Calculated properties

Formula & Symmetry & System & lab value & Functional & Remark & Highest Γ-point phonon frequency [cm⁻¹] \\
\hline
MgCN2 & R-3m & - & - & PBEsol & without LO-TO splitting & 2145 \\
BaCN2 & I4/mcm & - & highest zone-centre phonon = 1960 cm⁻¹ (tetragonal, powder, FT-IR) & r2SCAN & without LO-TO splitting & 2001 \\
HgCdP$_4$ & Pc, #7 & - & - & r2SCAN+rVV10 & without LO-TO splitting & 468 \\
hcp Re & P63/mmc & +3% biaxial strain in the (10-10) plane & - & EAM (force field) & without LO-TO splitting & 231 \\
Rb$_2$PdAs$_2$ & Cmcm, #63 & - & - & r2SCAN+rVV10 & without LO-TO splitting & 288 \\
La2S3 & P-3m1 & - & - & PET-OMAD-S (machine-learned potential) & without LO-TO splitting & 234 \\
zinc-blende AlP & - & uniaxial [001] strain of +2% & unstrained AlP (zincblende, F-43m): zone-centre TO phonon = 54.62 meV (300 K) & PBEsol & without LO-TO splitting & 433 \\
Bi$_2$Ge$_3$O$_9$ & P6$_3$/m, #176 & - & - & r2SCAN & without LO-TO splitting & 888 \\